SnNiCo3Mn3 (Pmm2) / DFT (PBE) / volume: 12.8 Å³ per atom
BAsO3 (P21/c) / DFT (PBE) / volume: 16.9 Å³ per atom
Ag3Pb (Pm-3m) / DFT (PBE) / volume: 20.7 Å³ per atom
CdBrF (P4/nmm) / r2SCAN+rVV10 / volume: 18.9 Å³ per atom
AlMgSi (Pnma) / r2SCAN meta-GGA / volume: 17.5 Å³ per atom
MoLi3Br6 (P-62m) / r2SCAN+D4 / volume: 23.8 Å³ per atom
CaCN2 (R-3m) / optB88-vdW / volume: 14.5 Å³ per atom; vs experimental value: volume 14.54 Å³/atom (diffraction)
double perovskite ScBa2SbO6 / r2SCAN meta-GGA / volume: 13.9 Å³ per atom
TiNbC (P3m1) / DFT (PBE) / volume: 13.6 Å³ per atom
KLiZn2As2 (P-6m2) / r2SCAN meta-GGA / volume: 23.0 Å³ per atom
PbAu4Rb2 (F-43m) / DFT (PBE) / volume: 37.2 Å³ per atom
GaAg2Se2Br (I-4m2) / HSE06 hybrid DFT / volume: 26.7 Å³ per atom